| crystal | symmetry | system | measured | functional | result |
|---|---|---|---|---|---|
| vacancy-ordered double perovskite potassium hexachlorotitanate(IV) | Fm-3m | - | formation enthalpy = -1747 kJ/mol | r²SCAN+rVV10 | formation energy per atom -2.2 eV atom⁻¹ |
| cubic Tl2HfF6 (thallium hafnium fluoride) | Fm-3m | - | - | DFT (r2SCAN) | formation energy per atom -3.1 eV atom⁻¹ |
| rocksalt lithium bromide | - | - | shear modulus = 15.06 GPa (rock salt, 295 K, Hill average of single-crystal elastic constants, ultrasonic pulse), Young's modulus = 37.67 GPa (NaCl structure, polycrystal, 298 K, Voigt-Reuss-Hill average of single-crystal constants, from single-crystal elastic constants), C11 = 39.37 GPa (NaCl structure, single crystal, 298 K, adiabatic, ultrasonic), C12 = 18.9 GPa (300 K), C44 = 19.1 GPa (rock salt, single crystal), Poisson's ratio = 0.256 (298 K, isotropic value quoted from compiled elastic data) | PET-OMAD-S (machine-learned potential) | Voigt–Reuss–Hill shear modulus 19.05 GPa; VRH-averaged elastic modulus E 47.12 GPa; C11 53.91 GPa; C12 17.80 GPa; C44 19.74 GPa; Poisson's ratio from the Hill-averaged bulk and shear moduli 0.237 |
| tetragonal EuMnSbF | P4/nmm | - | volume = 21.93 Å³/atom (293 K, diffraction) | r²SCAN+rVV10 | cell volume per atom 21 Å^3/atom |
| monoclinic SnMoF5 (tin molybdenum fluoride) | C2/c | - | - | r²SCAN+U | maximum altermagnetic spin splitting 0.25 eV; average altermagnetic spin splitting 0.050 eV; energy gain of the most stable altermagnetic configuration over the lowest non-altermagnetic one -0.1 meV per magnetic atom |
| TiBeC | P63/mmc | - | - | DFT (r2SCAN) | cell volume per atom 9 Å^3/atom |
| rhombohedral ScWN3 (scandium tungsten nitride) | R-3 | - | - | DFT (r2SCAN) | magnetic moment 0.0 μB per atom |
| In2SeS | P3m1 | sheet, 4 layers | - | PBE+D3(BJ) | cleavage energy Ecl 0.3 J/m² |
| cubic NaScO2 (sodium scandium oxide) | Fd-3m | - | - | PBEsol, Reuss's bound at 300 K | Reuss-averaged bulk modulus at room temperature (PBEsol) 114.7 GPa |
| trigonal Zr2SnS6 (zirconium tin sulfide) | P-3m1 | - | - | r²SCAN+rVV10 | cell volume per atom 23 Å^3/atom |
| orthorhombic Yb2NiSi (ytterbium nickel silicide) | Amm2 | - | - | DFT (r2SCAN) | magnetic moment 0.0 μB per atom |
| Rh2ZrGa | I4/mmm | - | - | PBEsol with the coupling to phonons | linear specific heat coefficient 3.14 mJ/(mol K²) |